First-principles data

Calculations on AgAuSiTe<sub>4</sub>Zn (I-4, tetragonal) with r2SCAN yield a Γ-point frequency of the computational cell's topmost phonon branch of 335.2 1/cm and a ΔH<sub>mix</sub> relative to Au<sub>2</sub>ZnSiTe<sub>4</sub> (I-42m) and Ag<sub>2</sub>ZnSiTe<sub>4</sub> (I-42m) of 1.515 meV/atom.
With r2SCAN, we obtain for the Sc-Ru-Zn compound ScRuZn (I4mm, tetragonal) a ratio of absorption cross-section to particle volume for a small sphere suspended in water at wavelengths of 400 to 700 nm of 9.5 μm²/μm³ and a ratio of absorption cross-section to particle volume for a small sphere suspended in water at wavelengths of 700 to 1350 nm of 4.2 μm²/μm³.
With r²SCAN+rVV10, we obtain for Y<sub>5</sub>Zn<sub>2</sub>Te<sub>2</sub> (yttrium zinc telluride) (Cmcm, orthorhombic) an EFG tensor eigenvalue V<sub>zz</sub> for Te of 4.08 ×10²¹ V/m² and a Te quadrupolar asymmetry parameter η<sub>Q</sub> of 0.01.
Calculations on Sc<sub>4</sub>Se<sub>3</sub>Si (I4/mmm, tetragonal) (+1% [100] uniaxial strain) with r2SCAN yield a DOS within ~0.2 eV of E<sub>F</sub> of 0.414 states/eV per atom, an energy relative to the unstrained structure of 1.244 meV/atom and a uniaxial stress (+ tensile, − compressive) of 1.844 GPa.
Calculations on Fr2TlRhF6 (Fm-3m) with r²SCAN shifted to the HSE06 gap yield a threshold energy for direct absorption of 10 per micrometer of 5.77 eV, a direct absorption coefficient at 589 nm of 0.00 per μm and an ideal solar cell efficiency η (thickness L = 0.5 μm, direct absorption) of 0.0 %.
Calculations on glassy Al-B-O-N (cation ratio Al:B = 67:33, N/(N+O) = 0.38) with r²SCAN+rVV10 (remark: a learned potential made the glass) yield a c<sub>v</sub> (harmonic, 100 K) of 0.218 J/(g K), a c<sub>v</sub> (harmonic, 150 K) of 0.391 J/(g K), a c<sub>v</sub> (harmonic, 200 K) of 0.551 J/(g K), a c<sub>v</sub> (harmonic, 250 K) of 0.688 J/(g K), a c<sub>v</sub> (harmonic, 300 K) of 0.802 J/(g K) and a c<sub>v</sub> (harmonic, 400 K) of 0.968 J/(g K).
With HSE06, we obtain for Be replacing B (Be<sub>B</sub>) in B<sub>2</sub>BaSe<sub>4</sub> (Cc, monoclinic) (site 4a: 0.08 0.48 0.91) (remark: further charges may be stable) an ε(0/1−) − E<sub>v</sub> of 0.39 eV and an E<sub>c</sub> − ε(0/1−) of 2.53 eV.
With r2SCAN, we obtain for PuHfO<sub>3</sub> (plutonium hafnium oxide) (Pnma, orthorhombic) a conduction-band density-of-states effective mass of 2.6 mₑ, an effective density of states for electrons at T = 300 K of 1.1e+20 per cm³, an energy distance to the next-lowest conduction band with the same spin orientation of 0.00 eV, a m<sub>h</sub> of 13 mₑ, a hole density-of-states effective mass of 12 mₑ and an effective density of states for holes at T = 300 K of 1.1e+21 per cm³.
With rev-vdW-DF2, we obtain for 4Hb-S<sub>2</sub>Ta (-3% [1-100] uniaxial strain) a cell volume per atom of 19 A^3/atom. In experiments on unstrained S2Ta (Fmm2), the volume is 35.06 Å³/atom (diffraction).
With SOGGA11, we obtain for LiTaN<sub>2</sub> (lithium tantalum nitride) (I-42d, tetragonal) an average electron effective mass of 0.49 mₑ.
Calculations on CsMnPO3F3 (P21) with r²SCAN+U yield a hull distance of 0.0 meV/atom and a ρ<sub>calc</sub> of 3.77 g/cm³.
With r2SCAN, we obtain for Cs<sub>4</sub>Sn<sub>3</sub>PbSb<sub>4</sub> (cesium tin lead antimonide) (P3m1, trigonal) a min. optical phonon freq. at Γ (imag. as negative) of 32.61 1/cm.
With r²SCAN shifted to the HSE06 gap, we obtain for Cs3NaPu2O9 (P-3m1) a theoretical absorption onset energy minus bandgap of 0.09 eV, a threshold energy for direct absorption of 10 per micrometer of 3.07 eV, a direct absorption coefficient at 589 nm of 0.00 per μm and an ideal solar cell efficiency η (thickness L = 0.5 μm, direct absorption) of 7.1 %.
With r2SCAN, we obtain for a B interstitial (B<sub>i</sub>) in CoNi<sub>7</sub>Si<sub>8</sub> (cobalt nickel silicide) (P-1, triclinic) an excess volume of the cell with one added B atom over the pristine cell of 4.6 Å3 and a Δμ<sub>tot</sub> of the cell upon incorporation of a single B atom of 0.00 μB.
With rev-vdW-DF2, we obtain for Bi-I a ρ<sub>calc</sub> of 9.68 g/cm³ and a DOS at the Fermi level of 0.11 per eV per atom. Measurements on it find a density of 9.8 g/cm³ (native bismuth).
With r²SCAN+rVV10, we obtain for Br<sub>2</sub>HoI (C2/m, monoclinic) a formation energy of -2.0 eV/atom.
Calculations on Br<sub>7</sub>Cs<sub>3</sub>Sb (P4/mbm, tetragonal) with r²SCAN+rVV10 yield a hull distance of 60 meV/atom, a cohesive energy E<sub>c</sub> of 2.81 eV/atom, a ρ<sub>calc</sub> of 4.18 g/cm³ and a formation energy with SOC of -1.395 eV/atom.
Calculations on N replacing As (N<sub>As</sub>) in Sr<sub>2</sub>Zn<sub>2</sub>As<sub>3</sub> (strontium zinc arsenide) (C2/m, monoclinic) (4i site, fractional coordinates 0.11, 0, 0.96, growth regime where this defect forms most readily) with r²SCAN with HSE06 band edges yield a formation energy at the VBM for charge state 0 of 2.62 eV.
With r2SCAN, we obtain for S<sub>2</sub>Sc<sub>4</sub>SeSi (P2/m, monoclinic) a scandium 3d occupation number per atom of 1.9, a mean energy of the filled scandium 3d states measured from the Fermi level of -3.22 eV, a silicon 3p occupation number per atom of 3.4, a mean energy of the filled silicon 3p states measured from the Fermi level of -2.24 eV, a selenium 4p occupation number per atom of 4.7 and a mean energy of the filled selenium 4p states measured from the Fermi level of -4.85 eV.
With r2SCAN, we obtain for the Y-Au-Ga compound YAu<sub>2</sub>Ga<sub>2</sub> (I4/mmm, tetragonal) a closest Au–Ga contact distance of 2.63 Å and a closest Y–Au contact distance of 3.15 Å.
With MS0, we obtain for Ga5P4Bi (R3m) a DOS within ~0.2 eV of E<sub>F</sub> of 0.086 states/eV per atom.
With r2SCAN, we obtain for Ba<sub>4</sub>GaTaO<sub>8</sub> (barium gallium tantalum oxide) (Cmmm, orthorhombic) a C44 of 43.1 GPa, a C55 of 45.1 GPa and a C66 of 42.2 GPa.
Calculations on Se<sub>2</sub>Sn<sub>3</sub>Te (P-3m1, trigonal) (lattice fixed to that of Ge<sub>3</sub>Se<sub>2</sub>Te) with rev-vdW-DF2 yield a mean nearest-neighbour distance of 2.884 Å and an average first-shell bond length around the Sn site of 2.896 Å.
Calculations on Sb replacing Sn (Sb<sub>Sn</sub>) in SrSnO<sub>3</sub> (strontium tin oxide) (Imma, orthorhombic) with DD-RSH-CAM (remark: further charges may be stable; The perfect crystal gains by a distortion that a defect or a carrier set off in another calculation, so it is probably unstable at 0 K, and these numbers are for the undistorted form) yield an ε(1+/0) − E<sub>v</sub> of 4.79 eV and an E<sub>c</sub> − ε(1+/0) of 0.02 eV.
With r²SCAN+rVV10 with HSE06 band edges, we obtain for Fm-3m Au(111) on P63/mmc CuAlO2(10-10), fit 3 (remark: this method failed a lab check: a barrier's change between two metals on one substrate) a Schottky barrier Φ<sub>n</sub> of 1.77 eV and a Schottky barrier Φ<sub>p</sub> of 1.73 eV.
With r2SCAN, we obtain for Mn and N on each other's sites in zeta-Mn2N (Pbcn) (charge: 0) (remark: ends as another defect, in which an exchanged atom lies far from the site that it was given) a close anti-site pair energy of 4.70 eV.
With OFR2, we obtain for Ca2Au2AsP (P3m1) (remark: doubtful) a cell volume per atom of 21 A^3/atom.
With r2SCAN, we obtain for the Ba-Au-In-Ga compound Ba<sub>2</sub>AuIn<sub>4</sub>Ga<sub>3</sub> (P-4m2, tetragonal) a formation energy of -0.5 eV/atom.
Calculations on an AsLi<sub>2</sub>NaO<sub>4</sub>(010) slab (Pmn2<sub>1</sub>, orthorhombic) (10.4 Å thin film) with HSE06 yield a surface ionization energy of 7.4 eV.
Calculations on the In-Ga-Sn compound In<sub>3</sub>GaSn (P2<sub>1</sub>/m, monoclinic) with r2SCAN yield a L* (CIELAB colour) of 95, a CIELAB a* of 0.00, a yellowness (b*) of 0.00 and a CIELAB chroma C* of 0.00.
Calculations on VAs6O12 (R-3) with r²SCAN, with independent particles yield an optical constant k of the film at 365 nm of 1.02 and a film n at 365 nm of 2.08.
Calculations on CrGe<sub>2</sub>NaO<sub>6</sub> pyroxene with r²SCAN+U yield a bulk modulus K of 100 GPa.